La2FeAlO6 (I4/m), (100) surface, 10.8 Å film by hybrid DFT (HSE06) (remark: not the ground state; doubtful: the result may have an error that comes from the set-up or the analysis) -> largest on-site spin moment 4.131 Bohr magnetons
Mg$_{2}$VO$_{3}$ (Immm) by PBEsol+SOC -> largest on-site spin moment 2.331 Bohr magnetons, largest absolute orbital contribution to an atom's magnetic moment 0.031 Bohr magnetons
TlPrS$_{2}$ (R-3m) by hybrid DFT (HSE06) -> largest on-site spin moment 1.893 Bohr magnetons
α-O, -1% [010] uniaxial strain by rev-vdW-DF2 -> largest on-site spin moment 0.808 Bohr magnetons
Rb$_{2}$AgCrI$_{6}$ (P-3m1) by DFT (r2SCAN) -> largest on-site spin moment 3.222 Bohr magnetons
TiAlBr$_{2}$Cl$_{4}$ (P-1) by DFT (r2SCAN) -> largest on-site spin moment 0.883 Bohr magnetons
In5Ga2AsSb6 (Cm), neutral Ga vacancy (next to 1 As and 3 Sb), 42-atom cell by GAM -> largest on-site spin moment 0.116 Bohr magnetons
WNi$_{7}$ (Fm-3m), +2.4% [111] uniaxial strain by LDA (VWN) (remark: doubtful) -> largest on-site spin moment 0.000 Bohr magnetons
Na$_{2}$CdMnCl$_{6}$ (R3) by MS0 -> largest on-site spin moment 4.559 Bohr magnetons
(100)-oriented Fr$_{2}$MoOCl$_{5}$ surface (I4mm), thickness t = 3.6 Å by HSEsol -> largest on-site spin moment 0.479 Bohr magnetons
NbVSe$_{4}$ (C2/m) by HSE12s -> largest on-site spin moment 1.893 Bohr magnetons
Mn3ReO6 (P21/c) by r2SCAN+rVV10 (remark: not the ground state; doubtful) -> largest on-site spin moment 4.245 Bohr magnetons; vs experimental value: ordered moment 4.5 μB (for Mn, the largest, on the perovskite's A sites, at 10 K, by neutron diffraction, on a powder)
SrBi$_{2}$O$_{4}$ (C2/m), Rh substitutional on Bi (site 2 of 2), 1/8 substitution by r2SCAN+D3(BJ) (remark: doubtful) -> largest on-site spin moment 1.071 Bohr magnetons
TiMnO$_{3}$-II, (0001) biaxial strain, ε = -1.6% by DFT (PBEsol) -> largest on-site spin moment 3.983 Bohr magnetons, E$_{strain}$ 5.144 meV atom⁻¹, average in-plane stress (σ$_{xx}$ + σ$_{yy}$)/2 (tensile > 0) -4.607 GPa; vs experimental value: unstrained TiMnO3 (R3c): ordered moment 3.9 μB (for Mn, 2 K, neutron diffraction)
FeVSb$_{2}$O$_{8}$F$_{2}$ (P-1), same cell size and shape as FeVP$_{2}$O$_{8}$F$_{2}$ by DFT (PBEsol) -> largest on-site spin moment 2.526 Bohr magnetons
NaCuMnSe2 (Cm), -1.6% biaxial strain in the (001) plane by DFT (r2SCAN) -> largest on-site spin moment 4.229 Bohr magnetons, E$_{strain}$ 3.545 meV atom⁻¹, average in-plane stress (σ$_{xx}$ + σ$_{yy}$)/2 (tensile > 0) -1.706 GPa
KCrOsO$_{6}$ (P312) by DFT (r2SCAN) -> largest on-site spin moment 2.378 Bohr magnetons
ZrVI$_{6}$ (P-31m), at 8 GPa by HSE06+SOC (remark: not the ground state) -> largest on-site spin moment 2.010 Bohr magnetons, largest absolute orbital contribution to an atom's magnetic moment 0.053 Bohr magnetons
Mo$_{3}$VS$_{2}$Se$_{6}$ (P3m1) by hybrid DFT (HSE06) -> largest on-site spin moment 1.576 Bohr magnetons
Sc$_{3}$CoPt$_{2}$ (P4/mmm), at 12 GPa by LDA (VWN) (remark: doubtful) -> largest on-site spin moment 0.133 Bohr magnetons
MnCoF6 (R-3) by WC -> largest on-site spin moment 2.801 Bohr magnetons
perovskite TlMnF$_{3}$, -2% [001] uniaxial strain by mBJ -> largest on-site spin moment 4.599 Bohr magnetons; vs experimental value: unstrained TlMnF3 (cubic perovskite, Pm-3m): ordered moment 4.9 μB (for Mn, 4.2 K, neutron diffraction)
HfNb$_{2}$Cr$_{2}$N$_{5}$ (R3m), Fe substitutional on Cr (site 1 of 2), 1/8 substitution by r2SCAN+rVV10 -> largest on-site spin moment 3.367 Bohr magnetons
BiNi$_{2}$GaO$_{6}$ (R3) by HSEsol -> largest on-site spin moment 1.679 Bohr magnetons
La$_{2}$MnZnAs$_{2}$S$_{2}$ (P-4m2), (100) biaxial strain, ε = +1% by DFT (LDA) -> largest on-site spin moment 3.498 Bohr magnetons
HoBi2O4I (P4/mmm) by DFT (PBEsol) -> largest on-site spin moment 3.826 Bohr magnetons
K$_{2}$Li$_{2}$RhO$_{4}$ (C2/m) by BLYP -> largest on-site spin moment 0.584 Bohr magnetons
CsMnRuO6 (P-31m) by hybrid DFT (HSE06) -> largest on-site spin moment 2.682 Bohr magnetons
FeSiO$_{3}$ (Pmma) by r2SCAN+rVV10 -> largest on-site spin moment 3.654 Bohr magnetons
K$_{3}$CrO$_{8}$ (I-42m) by hybrid DFT (HSE06) -> largest on-site spin moment 1.143 Bohr magnetons
Fe$_{2}$Co$_{5}$Ni$_{4}$Pd (C2/m) by hybrid DFT (HSE06) -> largest on-site spin moment 3.357 Bohr magnetons
NaBa2Fe2N3 (C2/c) by MVS -> largest on-site spin moment 2.941 Bohr magnetons